First-principles data

compound; symmetry; case; method; remark; result; experiment
Rb3TaS4; Pnma, orthorhombic; -; r2SCAN+rVV10; -; "vibrational entropy at 50 K 64.8 J/(mol K); vibrational entropy at 100 K 146.4 J/(mol K); vibrational entropy at 200 K 256.0 J/(mol K); vibrational entropy at 298 K 327.2 J/(mol K); vibrational entropy at 600 K 461.6 J/(mol K); vibrational entropy at 1000 K 562.4 J/(mol K)"; -
Cr2FeIr; Pmmm, orthorhombic; -; r2SCAN; -; "E_above_hull 125 meV atom⁻¹; atomization energy per atom 4.70 eV per atom; total DOS at the Fermi energy 0.97 per eV per atom; unrenormalised electronic heat capacity coefficient 9.12 mJ/(mol K²); ρ 10.89 g/cm³; formation energy with SOC -0.013 eV per atom"; -
Au3As; Pmmn, orthorhombic; -; r2SCAN; -; "E_above_hull 166 meV atom⁻¹; atomization energy per atom 3.14 eV per atom; total DOS at the Fermi energy 0.23 per eV per atom; unrenormalised electronic heat capacity coefficient 2.16 mJ/(mol K²); ρ 14.11 g/cm³; formation energy with SOC 0.150 eV per atom"; -
CuSn with Ni substituted for 3 of the 10 Cu atoms and Al for 5 of the 10 Sn atoms; -; -; r2SCAN; it fails the test of stability; "volume change on formation from the elements -3.18 %; formation energy relative to the pure elements -0.1205 eV/atom; energy above competing phases 0.1703 eV/atom"; -
HfCr3Pt12; P4/mmm, tetragonal; -; r2SCAN; -; "E_above_hull 4 meV atom⁻¹; atomization energy per atom 5.85 eV per atom; total DOS at the Fermi energy 1.16 per eV per atom; unrenormalised electronic heat capacity coefficient 43.7 mJ/(mol K²); ρ 18.33 g/cm³; formation energy with SOC -0.516 eV per atom"; -
Rh5Ir2Zn; I4/mmm, tetragonal; -; r2SCAN; -; "E_above_hull 46 meV atom⁻¹; atomization energy per atom 5.45 eV per atom; total DOS at the Fermi energy 1.07 per eV per atom; unrenormalised electronic heat capacity coefficient 20.16 mJ/(mol K²); ρ 14.46 g/cm³; formation energy with SOC -0.090 eV per atom"; -
Ta3MoSi2 (110) surface; Fmm2, orthorhombic; 4.3 Å film; PBEsol+DMFT; -; linear specific heat coefficient γ 9.324 mJ/(mol K²); -
NbV3W4; P4/mmm; -; r2SCAN; -; "E_above_hull 56 meV atom⁻¹; atomization energy per atom 6.58 eV per atom; total DOS at the Fermi energy 0.77 per eV per atom; unrenormalised electronic heat capacity coefficient 14.64 mJ/(mol K²); ρ 13.55 g/cm³; formation energy with SOC -0.025 eV per atom"; -
Hf2Ti3In; Pmc2_1, orthorhombic; -; r2SCAN; -; "E_above_hull 84 meV atom⁻¹; atomization energy per atom 4.91 eV per atom; total DOS at the Fermi energy 0.86 per eV per atom; unrenormalised electronic heat capacity coefficient 12.12 mJ/(mol K²); ρ 8.60 g/cm³; formation energy with SOC -0.053 eV per atom"; -
zircon-type gadolinium orthovanadate (GdVO4); -; -; r2SCAN; -; "0 K bulk modulus 130 GPa; 300 K bulk modulus 129 GPa; heat capacity Cp at 300 K 112.2 J/(mol K); mass-specific heat capacity at 300 K 0.413 J/g·K"; "bulk modulus 114.6 GPa (powder, ultrasonic measurements); GdVO4 (zircon type, I41/amd): heat capacity 136.27 J/(mol K) (single crystal, 330 K, Nd-doped)"
YbHfRh2; P4/mmm, tetragonal; -; r2SCAN; -; "E_above_hull 0.0 meV atom⁻¹; atomization energy per atom 5.70 eV per atom; total DOS at the Fermi energy 1.29 per eV per atom; unrenormalised electronic heat capacity coefficient 12.16 mJ/(mol K²); ρ 12.66 g/cm³; formation energy with SOC -0.908 eV per atom"; -
Cu2SbSe3; C2/m; -; r2SCAN+rVV10; -; "E_above_hull 91 meV atom⁻¹; atomization energy per atom 3.33 eV per atom; total DOS at the Fermi energy 0.55 per eV per atom; unrenormalised electronic heat capacity coefficient 7.74 mJ/(mol K²); ρ 5.86 g/cm³; formation energy with SOC -0.133 eV per atom"; -